DFT (PBEsol) gives α-B (P = 5 GPa) a S(298.15 K) of 5.082 J/(mol K). In experiments on B (phase not stated) at ambient pressure, the standard entropy is 5.86 J/(mol K) (298 K, crystalline).

r2SCAN meta-GGA predicts that IrPt2 [P-3m1, no. 164] has a S(298.15 K) of 120.84 J/(mol K).

r2SCAN meta-GGA predicts that W2RuPt [P4/mmm, no. 123] has a S(298.15 K) of 140.28 J/(mol K).

DFT (PBEsol) predicts that Ag3Al [P-6m2, no. 187] has a S(298.15 K) of 152.52 J/(mol K).

DFT (PBEsol) predicts that hcp Ba (starting from hexagonal close packing) has a S(298.15 K) of 62.42 J/(mol K). Experimentally, Ba (bcc, Im-3m) has a standard entropy of 62.8 J/(mol K) (298 K).

DFT (PBEsol) gives 4H-SiC [P63mc] (at 5 GPa) a S(298.15 K) of 16.802 J/(mol K). When SiC (phase not stated) at ambient pressure is measured, the standard entropy is 16.61 J/(mol K) (298.15 K).

PET-OMAD-S (machine-learned potential) predicts that AgCu2Pt [P-6m2, no. 187] has a S(298.15 K) of 151.68 J/(mol K).

PET-OMAD-S (machine-learned potential) predicts that Ca4P2O [I4/mmm, no. 139] has a S(298.15 K) of 209.79 J/(mol K).

PET-OMAD-S (machine-learned potential) predicts that Ca2PBr [R-3m] has a S(298.15 K) of 139.88 J/(mol K).

DFT (PBEsol) predicts that NiIr2 [P-3m1, no. 164] has a S(298.15 K) of 102.36 J/(mol K).

PET-OMAD-S (machine-learned potential) predicts that SrCdO2 [R-3m, no. 166] has a S(298.15 K) of 110.96 J/(mol K).

r2SCAN meta-GGA predicts that B3PAsSb [P3m1] has a S(298.15 K) of 92.40 J/(mol K).

r2SCAN meta-GGA predicts that t-ZrO2 has a S(298.15 K) of 54.60 J/(mol K). Experiment gives ZrO2 (baddeleyite, P21/c) a standard entropy of 50.4 J/(mol K).

r2SCAN meta-GGA gives CaInN [P4/nmm, no. 129] a S(298.15 K) of 86.22 J/(mol K).

r2SCAN meta-GGA gives hexagonal close-packed Sr a S(298.15 K) of 55.09 J/(mol K). Experiment gives Sr (Fm-3m) a standard entropy of 55.4 J/(mol K) (298 K).

DFT (PBEsol) gives VCr2 [I4/mmm, no. 139] a S(298.15 K) of 65.76 J/(mol K).

DFT (PBEsol) predicts that Hf2Sn [I4/mmm, no. 139] has a S(298.15 K) of 121.35 J/(mol K).

DFT (PBEsol) predicts that WC-type NbN (P = 7.5 GPa) has a S(298.15 K) of 26.90 J/(mol K). When NbN (phase not stated) at ambient pressure is measured, the standard entropy is 8.25 cal/(mol K) (298 K).

r2SCAN meta-GGA gives Rh [R-3m] a S(298.15 K) of 32.56 J/(mol K). When Rh (fcc, Fm-3m) is measured, the standard entropy is 31.8 J/(mol K) (298 K).

PET-OMAD-S (machine-learned potential) gives hcp Pb (C2/m starting geometry) a S(298.15 K) of 66.04 J/(mol K). In the lab, Pb (Fm-3m) shows a standard entropy of 64.8 J/(mol K) (298.15 K, evaluated compilation).

DFT (PBEsol) gives CaPbSSe [R3m] a S(298.15 K) of 157.92 J/(mol K).

PET-OMAD-S (machine-learned potential) predicts that LuSc3N4 [P4/mmm, no. 123] has a S(298.15 K) of 138.48 J/(mol K).

DFT (PBEsol) gives Al4AsSb3 [P3m1, no. 156] a S(298.15 K) of 259.44 J/(mol K).

r2SCAN meta-GGA gives ScAgSe2 [P-3m1, no. 164] a S(298.15 K) of 162.92 J/(mol K).

PET-OMAD-S (machine-learned potential) predicts that NbS [P-6m2] has a S(298.15 K) of 51.54 J/(mol K).

DFT (PBEsol) predicts that TiSe [P-6m2, no. 187] has a S(298.15 K) of 52.10 J/(mol K).

r2SCAN meta-GGA predicts that Mg3BN3 [P4/mmm, no. 123] has a S(298.15 K) of 104.09 J/(mol K).

PET-OMAD-S (machine-learned potential) predicts that CaMg2Sb2 [P-3m1, no. 164] (P = 8 GPa) has a S(298.15 K) of 159.25 J/(mol K).

PET-OMAD-S (machine-learned potential) gives rocksaline MgMoN2 (P = 12 GPa) a S(298.15 K) of 44.60 J/(mol K).

DFT (PBEsol) gives Nb2MoRu [P4/mmm, no. 123] a S(298.15 K) of 118.96 J/(mol K).

r2SCAN meta-GGA predicts that Pb2SrS3 [P-3m1, no. 164] has a S(298.15 K) of 251.34 J/(mol K).

r2SCAN meta-GGA gives CaYSe2 [P4/mmm, no. 123] a S(298.15 K) of 140.04 J/(mol K).